1. Y3H4O2 (I4/mmm), wavelength: 633, thickness: 10: GGA-PBE CIELAB yellow-blue coordinate b* -20, metric chroma (C*) 20, solar-weighted absorptance of a planar surface 71 %, luminous transmittance T_lum at a film thickness of 10 nm 93 %, width of the photon-energy range with indefinite permittivity 0.00 eV
2. AuAlGa (F-43m), 1/1 SL: GGA-PBEsol cell volume per atom 18.2 Å³/atom
3. Y2MnO2I4 (P-4m2): r²SCAN+rVV10 maximum on-site magnetic moment 4.33 μB, spontaneous magnetization 0.00 T, energy of the lowest non-ferromagnetic order relative to the ferromagnetic state -88.6 meV per magnetic atom
4. Ge4SSe3 (Pmc21), sheet, 2 layers: rev-vdW-DF2 cleavage energy Ecl 0.50 J m⁻²
5. Yb2AsS (R-3m): r²SCAN density ρ 8.10 g/cm3, energy of cohesion 4.45 eV/atom, N(EF) 2.18 per eV per atom
6. ScNi5 (P6/mmm): r²SCAN G-modulus 85.6 GPa, Young's modulus 221 GPa
7. rock-salt SrTe, at a pressure of 0.5 GPa: GGA-PBEsol calculated smallest valence-to-conduction band gap at the same k-point 2.298 eV [expt.: SrTe (Fm-3m) at ambient pressure: smallest direct gap = 3.6 eV (optical spectroscopy)]
8. NiAlF6 (R-3): r²SCAN+U maximum on-site magnetic moment 2.27 μB, spontaneous magnetization 0.00 T, energy of the lowest non-ferromagnetic order relative to the ferromagnetic state -2.6 meV per magnetic atom